Computed values

1. C$_7$H$_5$N (Pc, no. 7): r2SCAN+rVV10 (remark: without LO-TO splitting) ω$_{max}$(Γ) 3272 1/cm
2. ordered Cd$_{0.8}$Mg$_{0.2}$S$_{0.8}$Se$_{0.2}$ (R3m, no. 160): PET-OMat-S (machine-learned potential) (remark: without LO-TO splitting) ω$_{max}$(Γ) 349 1/cm
3. GaAgPt$_2$ (P4/mmm, no. 123): HSE (remark: without LO-TO splitting) ω$_{max}$(Γ) 227 1/cm
4. BaMoP$_2$O$_8$ (P$\bar{1}$, no. 2): r2SCAN+U (remark: without LO-TO splitting) ω$_{max}$(Γ) 1177 1/cm
5. Zn$_2$PdCoN (P4/mmm, no. 123): GGA-PBEsol (remark: without LO-TO splitting) ω$_{max}$(Γ) 813 1/cm
6. Hf2TaC3 (P-3m1): r²SCAN (remark: without LO-TO splitting) ω$_{max}$(Γ) 667 1/cm
7. tetragonal BiF4Fr2H2Rb (I4/mmm, #139): r²SCAN (remark: without LO-TO splitting) ω$_{max}$(Γ) 1278 1/cm
8. Cu$_3$SbSe$_4$ (P$\bar{4}$3m, no. 215): r²SCAN (remark: without LO-TO splitting) ω$_{max}$(Γ) 197 1/cm
9. CrIrSc$_2$O$_8$ (Cmmm, no. 65): PET-OMat-S (machine-learned potential) (remark: without LO-TO splitting) ω$_{max}$(Γ) 732 1/cm
10. RhIrMoV (Pmmm, no. 47): HSE (remark: without LO-TO splitting) ω$_{max}$(Γ) 237 1/cm
11. orthorhombic InYO$_3$: GGA-PBEsol (remark: without LO-TO splitting) ω$_{max}$(Γ) 613 1/cm [measured: InYO3 (P63cm): highest zone-centre phonon 611 cm⁻¹ (powder, 295 K, Raman)]
12. CdTlFI$_2$ (P2$_1$/m, no. 11): rVV10 (remark: without LO-TO splitting) ω$_{max}$(Γ) 296 1/cm
13. In$_2$ZnTi (P4/mmm, no. 123): GGA-PBEsol (remark: without LO-TO splitting) ω$_{max}$(Γ) 240 1/cm
14. Ni$_6$Mn (C2/m, no. 12): SevenNet-l3i5 (machine-learned potential) (remark: without LO-TO splitting) ω$_{max}$(Γ) 290 1/cm
15. Ag$_4$Rh (I4/m, no. 87), uniaxially strained by +2.4% along [001], zero transverse strain: r²SCAN (remark: without LO-TO splitting) ω$_{max}$(Γ) 163 1/cm
16. IrTa$_4$ (I4/m, no. 87): GGA-PBEsol (remark: without LO-TO splitting) ω$_{max}$(Γ) 201 1/cm
17. BaDy2O4 (Pnma): r²SCAN (remark: without LO-TO splitting) ω$_{max}$(Γ) 578 1/cm
18. Zn$_2$Co$_3$Ti (P4/mmm, no. 123): GGA-PBEsol (remark: without LO-TO splitting) ω$_{max}$(Γ) 307 1/cm
19. InLiSSe (I2$_1$2$_1$2$_1$, no. 24): GGA-PBEsol (remark: without LO-TO splitting) ω$_{max}$(Γ) 365 1/cm
20. B2 InPd, -2% isotropic strain within the (111) plane: HSE (remark: without LO-TO splitting) ω$_{max}$(Γ) 158 1/cm
21. CuVP$_2$O$_8$ (P2$_1$/m, no. 11): r²SCAN (remark: without LO-TO splitting) ω$_{max}$(Γ) 1212 1/cm
22. AgGe$_2$P$_3$ (Imm2, no. 44): HSE (remark: without LO-TO splitting) ω$_{max}$(Γ) 418 1/cm
23. Ca$_4$GeS$_5$ (I4, no. 79): r²SCAN (remark: without LO-TO splitting) ω$_{max}$(Γ) 258 1/cm
24. Mo$_6$Ta$_2$W (P$\bar{3}$1m, no. 162): EAM (force field) (remark: without LO-TO splitting) ω$_{max}$(Γ) 246 1/cm